DFT results

Calculations on VLiSi2O6 clinopyroxene (space group C2/c) with r2SCAN+U yield a shear modulus of 73.1 GPa, an elastic modulus of 185 GPa, a Poisson ratio of 0.27, a mass density of 3.36 g/cc, a K of 132 GPa and an A^U of 0.71.
Calculations on Sb2Te5 (space group C2/m) with r2SCAN+rVV10 and r2SCAN yield a dimensionless Fröhlich coupling strength for electrons of 0.523, an electron polaron stabilization energy of 7.3 meV, an electron polaron mass of 0.18 m₀, a Fröhlich α (holes) of 0.697, a polaron binding energy for holes of 9.9 meV and a h⁺ polaron eff. mass of 0.30 m₀.
Calculations on Al substituting for Hg in HgZn4SeTe4 (space group R3m) (1 in 4) with r2SCAN yield an a-axis length of 4.312 Å, a c-axis lattice parameter of 53.21 Å, a mean dopant-site bond length (CN = 4) of 2.635 Å and a change in cell volume per atom of -0.373 %.
With r2SCAN, we obtain for intermetallic Ti2TaZn2 (space group I4/mmm) a g(EF) of 0.68 per eV per atom.
With r2SCAN+rVV10, we obtain for Zn3Ru8Te19 (space group Pmn21) a formation energy of -0.40 eV atom⁻¹.
With r2SCAN, we obtain for AgAu3Sn2S4Te2 (space group P1) (remark: doubtful: it includes the strain energy of another functional's geometry) an enthalpy of mixing ΔH_mix from the Cmc21 end members Ag2SnS2Te and Au2SnS2Te of 33.34 meV atom⁻¹.
Calculations on FeV3O8 (space group Cm) with r2SCAN+U yield a n(Fe 3d) per atom summed over filled states of 5.6, a mean energy of the filled iron 3d states measured from the valence band edge of -6.57 eV, a n(V 3d) per atom summed over filled states of 2.9, a mean energy of the filled vanadium 3d states measured from the valence band edge of -4.27 eV, a n(O 2p) per atom summed over filled states of 4.9 and a mean energy of the filled oxygen 2p states measured from the valence band edge of -4.19 eV.
With HSE06, we obtain for mercury platinum tin sulfide (Hg2Pt3SnS6) (space group P-3m1) a calculated Eg of 0.00 eV.
With EV93, we obtain for the neutral V_Cd defect (next to 2 F and 4 O) in Cd5B3O9F (space group Cm) (36-atom simulation cell) a net magnetic moment of the simulation cell (spin only) of 1.999 μ_B and a maximum spin magnetic moment on a single atom of 0.238 μ_B.
With r2SCAN+U+rVV10, we obtain for FeNa6Br6Cl2 (space group Fm-3m) a Weiss temperature of -5.1 K.
Calculations on Mg4In2Bi (space group I-42d) with r2SCAN yield a DOS at EF with SOC of 0.43 per eV per atom.
Calculations on intermetallic ZrCu2Zn9 (space group P6/mmm) with r2SCAN yield a plasma frequency of 5.55 eV, an rms Fermi velocity ⟨v_F²⟩^(1/2) of 8.18 ×10⁵ m/s, a ρ0λ product of 14.6 ×10⁻¹⁶ Ω m², a minimum plasma frequency of 4.60 eV, a maximum plasma frequency of 7.09 eV and a ρλ product along the best axis of 9.76 ×10⁻¹⁶ Ω m².
With r2SCAN, we obtain for CuBe3 (space group P63/mmc) a mean atomic volume of 8.8 Å^3/atom.
With r2SCAN, we obtain for tantalum vanadium carbide (Ta2V2C3) (space group C2/m) an rms displacement of Ta along the a axis at 298 K of 0.049 Å, an rms displacement u_rms of Ta along [010] at T = 298 K of 0.046 Å, a square root of the c-axis mean-square displacement (MSD) of Ta at 298 K of 0.053 Å, an rms displacement of V along the a axis at 298 K of 0.056 Å, an rms displacement u_rms of V along [010] at T = 298 K of 0.053 Å and a square root of the c-axis mean-square displacement (MSD) of V at 298 K of 0.052 Å.
With r2SCAN+rVV10, we obtain for WO2F2 (space group Cmcm) a formation energy of -2.64 eV atom⁻¹.
With r2SCAN+D4, we obtain for Sc2GeCl2 (space group R-3m) a mean atomic volume of 22.6 Å^3/atom.
Calculations on Au8Si (space group I4/mmm) with r2SCAN yield an average net Bader charge per Au atom of -0.07 e and an average net Bader charge per Si atom of 0.57 e.
With r2SCAN, we obtain for Hg3Cd2S2Se3 (space group Cm) (remark: doubtful: the gap is so narrow that the bands may be crossed or inverted) a calculated minimum direct band gap of 0.095 eV.
With PBEsol, we obtain for Ga5As4P (space group Imm2) a lowest optical-branch frequency at the BZ center (negative for an imaginary mode) of 63.82 cm-1.
With MS1, we obtain for D019 InTi3 a formation energy of -0.20 eV atom⁻¹.
With HSE06, we obtain for BaHgOsO6 (space group C2) a calculated Eg of 2.40 eV.
Calculations on AgCs2Br2F2 (space group Cmce) with r2SCAN+rVV10 yield a splitting between the top valence band and the next same-spin band of 0.00 eV.
With r2SCAN, we obtain for strontium lanthanum copper sulfide (SrLaCuS3) (space group Pnma) a calculated Eg of 1.35 eV. In experiments on SrLaCuS3 (alloy, Pnma), the band gap is 1.86 eV (diffuse reflectance).
With HSE06 + SOC, we obtain for BiSrS2F (space group P4/nmm) a thermopower S (undoped, a direction, 600 K) of -152 μV K⁻¹ and a thermopower S (undoped, a direction, 900 K) of -122 μV K⁻¹.